DFT results

| formula | space group | system | experiment | theory | remark | result |
|---|---|---|---|---|---|---|
| cubic strontium titanate | Pm$\bar{3}$m, No. 221 | - | smallest direct gap = 3.75 eV (cubic perovskite) | GW (G0W0@LDA) | - | calculated smallest direct gap 3.728 eV |
| antiperovskite MgCNi$_{3}$ | - | external pressure of 3 GPa | - | LDA | - | density of states N(E) averaged over approximately E$_{F}$ ± 0.2 eV 0.838 states/eV per atom |
| perovskite YGaO3 | Pnma | - | - | PBEsol, quasi-harmonic to first order | - | PBEsol coefficient of linear thermal expansion (CLTE) at 300 K, averaged over the three axes 8.9 ppm/°C; average linear thermal expansion coefficient from 300 to 1000 K calculated with PBEsol 10.4 ppm/°C; GGA-PBEsol mean Grüneisen coefficient at 300 K 1.67 |
| TaSi | Pm$\bar{3}$m, No. 221 | - | - | GGA-PBEsol | - | density 11.40 g/cc; mean nearest-neighbor separation 2.704 Å; a-axis lattice constant 3.123 Å; mean distance d$_{avg}$ of the 8 nearest atoms from the Si site 2.704 Å |
| TiAg$_{2}$In | Fm$\bar{3}$m, No. 225 | - | - | MS2 | - | calculated band gap E$_{g}$ 0.00 eV |
| KNaFeF$_{4}$ | I4mm, No. 107 | +2% uniaxial deformation along [001] | - | GGA-PBEsol | - | highest spin magnetic moment among all atomic sites 3.252 Bohr magnetons; strain energy 1.276 meV/atom; σ$_{uniaxial}$ (tensile > 0) 1.336 GPa |
| La$_{2}$Sb$_{3}$ | I$\bar{4}$3d, No. 220 | - | - | GGA-PBE | - | E$_{form}$ -0.84 eV atom⁻¹ |
| NaRh2Zn3 | P6/mmm | - | - | r²SCAN | - | E$_{form}$ -0.24 eV atom⁻¹ |
| CeFr2I4Br2 | Imm2, No. 44 | - | - | HSE | - | calculated E$_{g}$^dir 1.91 eV |
| Ta$_{3}$Co$_{2}$B$_{5}$ | C2/m, No. 12 | - | - | GGA-PBE | - | density 11.90 g/cc; energy relative to competing phases 28 meV/atom; cohesive energy 7.23 eV atom⁻¹; density of states at the Fermi level 0.44 per eV per atom |
| Lu$_{4}$Nb$_{3}$O$_{12}$(AsO$_{4}$) | P1, No. 1 | - | - | r²SCAN | - | mean atomic volume 11.7 Å³ per atom |
| (1 1 0)-oriented CoSbO$_{4}$ surface | Imma, No. 74 | slab thickness = 6.3 Å | - | PBE+rVV10L | doubtful: it includes the strain energy of another functional's geometry | surface energy per unit area 1.12 J/m2 |
| Pt$_{2}$Al$_{3}$ | P$\bar{3}$m1, No. 164 | - | - | vdW-DF-C09 | - | density of states N(E) averaged over approximately E$_{F}$ ± 0.2 eV 0.175 states/eV per atom |
| silver tantalate | R$\bar{3}$c, No. 167 | - | - | HSE | - | calculated band gap E$_{g}$ 3.41 eV |
| Ga$_{5}$AlP$_{6}$ | P3m1, No. 156 | (0001)-plane biaxial strain: +1% | - | GGA-PBE | doubtful | static dielectric constant κ 12.4 |
| TiIrAl$_{2}$ | I$\bar{4}$m2, No. 119 | - | - | r²SCAN | - | E$_{form}$ -0.73 eV atom⁻¹ |
| aluminum orthoborate | P2$_{1}$/c, No. 14 | - | - | G0W0@r²SCAN, before the exciton | - | calculated QP gap E$_{g}$ (G₀W₀, no e–h interaction) 9.88 eV |
| Na6BiAs | P4/nmm | - | - | r²SCAN+rVV10 | - | mean atomic volume 24.5 Å³ per atom |
| LiVF$_{3}$ | R$\bar{3}$, No. 148 | - | - | r²SCAN+rVV10 | - | net spin moment 0.00 μ_B/atom |
| cesium metaphosphate | Pnma, No. 62 | - | - | GGA-PBE | - | density 3.37 g/cc; energy relative to competing phases -143 meV/atom; cohesive energy 4.96 eV atom⁻¹ |
| zincblende indium phosphide | F$\bar{4}$3m, No. 216 | external pressure of 6 GPa | InP (F-43m) at ambient pressure: bulk modulus = 71 GPa (from measured elastic constants) | LDA | - | K$_{0}$ 97 GPa |
| five-layered modulated Ni$_{2}$MnGa martensite | C2/m, No. 12 | - | - | r²SCAN | - | mean atomic volume 12.0 Å³ per atom |
| NbCo$_{2}$Al | P4/mmm, No. 123 | at the lattice parameters of NbRu$_{2}$Al | unstrained NbCo2Al (Fm-3m): saturation moment per atom = 0.3375 μB | GGA-PBEsol | - | net spin moment 0.52 μ_B/atom |
| 2H-tantalum disulfide | P6$_{3}$/mmc, No. 194 | atomically thin sheet, 1-layer | - | LDA | - | energy of cleavage 0.23 J/m2 |
| barium titanate | I$\bar{4}$3m, No. 217 | - | BaTiO3 (P4mm): static permittivity = 1700 (ceramic, 298 K) | r²SCAN | - | static dielectric constant κ 54.4 |
| diamond cubic tin | - | (001)-plane biaxial strain: +0.5% | unstrained Sn (Fd-3m): volume = 34.19 Å³/atom (diffraction) | PET-OMAD-S (machine-learned potential) | - | mean atomic volume 34.9 Å³ per atom |
| Ge2Si | Fm-3m | - | - | MACE-MPA-0 (machine-learned potential) | - | E$_{form}$ 0.37 eV atom⁻¹ |
| scandium oxychloride | Pmmn, No. 59 | - | - | r²SCAN+D4 | - | density 2.87 g/cc; energy relative to competing phases 13 meV/atom |
| barium zinc oxysulfide | Cmcm, No. 63 | - | - | r²SCAN | - | highest Γ-point phonon frequency without LO–TO splitting 608 cm⁻¹; frequency of the most intense Raman mode in the 120–400 cm⁻¹ range 190 cm⁻¹; absolute Raman efficiency of the dominant line in the 120–400 cm⁻¹ window 97.4 10⁻⁹ per cm and steradian; differential Raman cross-section per unit volume summed over all non-LO lines between 120 and 400 cm⁻¹ 226.7 10⁻⁹ per cm and steradian; area of the most intense Raman band in the 120–400 cm⁻¹ range as a percentage of the full-spectrum area 42 % |
| zircon-type yttrium arsenate | - | - | - | PET-OMAD-S (machine-learned potential) | - | polycrystalline shear modulus in the Voigt-Reuss-Hill approximation 56.67 GPa; modulus of elasticity (Hill average) 148.8 GPa; elastic tensor component C$_{11}$ 232.2 GPa; elastic tensor component C$_{12}$ 44.14 GPa; elastic tensor component C$_{13}$ 90.84 GPa; elastic tensor component C$_{33}$ 307.7 GPa |
| KNaO | P4/nmm | - | - | r²SCAN+rVV10 | - | net spin moment 0.00 μ_B/atom |
| hexagonal lithium peroxide | - | (11$\bar{2}$0)-plane biaxial strain: +3% | - | PET-OMat-S (machine-learned potential) | - | strain energy 6.917 meV/atom; average in-plane stress (tensile positive) 4.169 GPa |